First-principles data

Task: estimate the r2SCAN+U result for Ba3Fe2RhO9 (P63mc) (at 600 K).
Answer: frequency at 50% cumulative lattice thermal conductivity 54 cm^-1 and frequency at 90% cumulative lattice thermal conductivity 211 cm^-1

Q: What does r2SCAN+rVV10 and r2SCAN give for Ni2In-type Rb2S?
A: The ν of the strongest IR band is 176 cm^-1, the infrared intensity I_IR of the strongest IR-active phonon is 291 km/mol, the infrared intensity sum is 530 km/mol and the highest polar LO phonon frequency is 236 cm^-1.

Q: What does r2SCAN+rVV10 shifted to the HSE06 gap give for BeInCl3 (beryllium indium chloride) (C2/m, no. 12)?
A: The static index of refraction (electronic only) is 1.94, the ε_inf is 3.78, the refractive index at 589 nm is 2.00, the birefringence Δn at long wavelengths is 0.028, the refractive-index anisotropy at 589 nm is 0.033 and the Abbe number V_d is 22.

Q: What does r2SCAN+rVV10 give for La8GeSe4S3 (R-3m)?
A: The electric field gradient V_zz at S is -0.69 ×10²¹ V/m², the electric field gradient asymmetry η at the sulfur nucleus is 0.40, the S quadrupolar coupling constant C_Q (absolute value) is 1.17 MHz and the highest S NQR frequency is 0.598 MHz.

Q: What does r2SCAN+rVV10 give for CaIn2Cl6 (calcium indium chloride) (C2/c, no. 15)?
A: The electric field gradient V_zz at Ca is 1.51 ×10²¹ V/m², the electric field gradient asymmetry η at the calcium nucleus is 0.57, the Ca quadrupolar coupling constant C_Q (absolute value) is 1.49 MHz, the highest Ca NQR frequency is 0.308 MHz, the electric field gradient V_zz at In is -16.5 ×10²¹ V/m² and the electric field gradient asymmetry η at the indium nucleus is 0.23.

Q: What does r2SCAN+rVV10 give for Br3INp (Pmma, no. 51)?
A: The ⟨q_Bader⟩(Np) is 2.06 e, the ⟨q_Bader⟩(I) is -0.41 e and the ⟨q_Bader⟩(Br) is -0.55 e.

Q: What does r2SCAN give for the Sc-Mg-Cu compound Sc4MgCu (P4/mmm, no. 123)?
A: The ε_1 at 633 nm is -1.3 and the ε_2 at 633 nm is 16.

Q: What does HSE06 give for SrAgCrTe3 (P21/m)?
A: The calculated band gap is 0.48 eV.

Q: What does r2SCAN give for the Ca-Mg-Ga compound Ca3MgGa2 (P4/mmm, no. 123)?
A: The absorptive part of the interband relative permittivity at 3 eV is 6.0 and the absorptive part of the interband relative permittivity at 5 eV is 4.1.

Q: What does r2SCAN give for leonardsenite (MgAlF5·2H2O)?
A: The Pugh's ratio B/G is 1.63, the longitudinal acoustic velocity is 7.15 km/s, the shear wave velocity is 4.15 km/s, the average speed of sound is 4.61 km/s, the Θ_D is 655 K and the lower limit of lattice thermal conductivity is 2.0 W m-1 K-1.

Task: estimate the PBEsol result for a neutral vacant Ni site (Va_Ni) (site 2 of 3) in Y2Ni4ZnAs3 (yttrium nickel zinc arsenide) (P-4m2, no. 115) (30-atom cell, from the pure elements).
Answer: E_f 0.81 eV

Q: What does r2SCAN give for ZnGaAlS4 (zinc gallium aluminum sulfide) (I-4, no. 82)?
A: The elastic tensor component C11 is 74.0 GPa, the elastic tensor component C12 is 35.5 GPa, the elastic tensor component C13 is 40.5 GPa, the elastic tensor component C33 is 81.8 GPa, the elastic tensor component C44 is 44.8 GPa and the elastic tensor component C66 is 43.7 GPa.

Q: What does r2SCAN give for Ba4GdO8Sb (Cmmm, no. 65)?
A: The ⟨q_Bader⟩(Ba) is 1.55 e, the ⟨q_Bader⟩(Gd) is 2.09 e, the ⟨q_Bader⟩(Sb) is 3.01 e and the ⟨q_Bader⟩(O) is -1.41 e.

Task: estimate the r2SCAN+rVV10 result for LaAgTe2 (lanthanum silver telluride) (P21/c, no. 14).
Answer: root mean square displacement (RMSD) of Te along the crystallographic a axis at 298 K 0.113 Å, rms displacement u_rms of Te along [010] at T = 298 K 0.102 Å and rms displacement of Te along c at 298 K 0.103 Å

Task: estimate the HSE06 result for Al vacancy in CuAl3P2Se2 (P-4m2) (site 2f at 0.5 0.5 0.26).
Answer: (2-/3-) level relative to the valence band maximum 1.08 eV and (2-/3-) level's depth below the conduction band minimum 0.83 eV

Task: estimate the r2SCAN with HSE06 band edges result for Rh on the Hg site (Rh_Hg) in HgRh2Se4 (mercury rhodium selenide) (Fd-3m, no. 227).
Answer: (2+/+) level relative to the valence band maximum 0.20 eV, (2+/+) level's depth below the conduction band minimum 0.75 eV, (+/0) level relative to the valence band maximum 0.47 eV, (+/0) level's depth below the conduction band minimum 0.48 eV, (0/-) level relative to the valence band maximum 0.75 eV and (0/-) level's depth below the conduction band minimum 0.20 eV

Q: What does r2SCAN+U give for Mo2O12P3Sr (P-1, no. 2)?
A: The elastic shear modulus is 45.0 GPa, the Young's modulus of elasticity is 107 GPa, the Poisson's ratio is 0.19, the mass per unit volume is 3.80 g/cm^3, the bulk modulus is 50.2 GPa and the universal elastic anisotropy index is 1.1.

Q: What does r2SCAN+U give for CaLaTi2O6 (calcium lanthanum titanium oxide) (Pc, no. 7)?
A: The elastic tensor component C44 is 91.1 GPa, the elastic tensor component C55 is 91.3 GPa, the elastic tensor component C66 is 93.1 GPa, the elastic tensor component C15 is 12.0 GPa, the elastic tensor component C25 is -8.5 GPa and the elastic tensor component C35 is -2.5 GPa.

Measurements on CuO2Rh (R-3m) find a band gap of 1.9 eV (3-layer polytype, powder, absorption edge in diffuse reflectance).
Task: estimate the r2SCAN+U result for 3R-CuO2Rh.
Answer: calculated band gap 1.15 eV

Task: estimate the r2SCAN result for the (101) MnP-type AsRu surface (As termination above As and 2 Ru).
Answer: isotropic surface stress f (tensile positive) 3.4 N/m

Task: estimate the r2SCAN result for MgCdSe2 (P3m1).
Answer: slope of E_g(T) at 300 K from lattice expansion alone -0.01 meV/K, implicit (lattice dilation) part of the zero-point bandgap correction -11 meV and ΔE_g(300 K) from thermal expansion (incl. zero-point) -9 meV

Q: What does r2SCAN give for CaAu10Ga2 (Fmmm)?
A: The volume-specific absorption cross-section σ_abs/V of a small sphere in H₂O (400–700 nm) is 23 μm²/μm³ and the volume-specific absorption cross-section σ_abs/V of a small sphere in H₂O (700–1350 nm) is 2.9 μm²/μm³.

Task: estimate the r2SCAN+rVV10 result for YMoO3 (yttrium molybdenum oxide) (Pnma, no. 62).
Answer: maximum local moment m_max 1.48 μ_B, saturation magnetization 0.00 T and energy change from FM to the most stable non-FM ordering -167 meV per magnetic atom

Q: What does r2SCAN+U give for CaCrNiO9P2 (Pnma, no. 62)?
A: The conduction-band effective mass is 19.00 m₀.

Task: estimate the HSE06 result for W3Mo2C5 (tungsten molybdenum carbide) (P-6m2, no. 187).
Answer: calculated band gap 0.00 eV

Q: What does PET-MAD-S 1.6 (machine-learned potential) give for Cu2GeLa6Se14Si (P3, no. 143) (-3.6% uniaxial strain along [1-100])?
A: The lowest optical phonon frequency at Γ (imaginary shown as negative) is 27.85 cm^-1.

Task: estimate the AM05 result for the Mg-Ti-Ir-Pt compound MgTiIrPt (I-4m2, no. 119).
Answer: near-Fermi-level density of states (DOS, window half-width ≈ 0.2 eV) 0.300 states/eV per atom and Fermi-surface average of v_F 6.189 10⁵ m/s

Q: What does r2SCAN give for Sc2ZrTl2B4 (scandium zirconium thallium boride) (P-3m1, no. 164)?
A: The atomic volume is 14.7 A^3/atom.

Q: What does r2SCAN + SOC give for LiTiCoGe (F-43m)?
A: The VB spin splitting is 0.00 meV, the valence-band spin-splitting strength α_v is 0.06 eV Å and the conduction-band spin splitting is 0.00 meV.

Q: What does r2SCAN give for a (110)-oriented surface of Ca-Ag-Zn compound Ca5Ag4Zn (P4/mmm, no. 123) (10.3 Å film)?
A: The mean nearest-neighbor separation is 3.048 Å, the film thickness measured between the outermost atomic centers is 8.059 Å and the shortest interatomic distance is 3.026 Å.

Task: estimate the SCAN result for LaBiAl2O6 (lanthanum bismuth aluminum oxide) (Imm2, no. 44) (remark: doubtful: it includes the strain energy of another functional's geometry).
Answer: formation enthalpy -3.01 eV/atom

Q: What does r2SCAN give for the Ag-Zn-Sn compound Ag4Zn5Sn (Immm, no. 71)?
A: The Ag 4d orbital occupancy per atom is 9.9, the E_F-referenced center of mass of the occupied Ag 4d partial DOS is -5.22 eV, the Zn 3d orbital occupancy per atom is 10, the E_F-referenced center of mass of the occupied Zn 3d partial DOS is -7.83 eV, the Sn 5s orbital occupancy per atom is 1.8 and the E_F-referenced center of mass of the occupied Sn 5s partial DOS is -7.20 eV.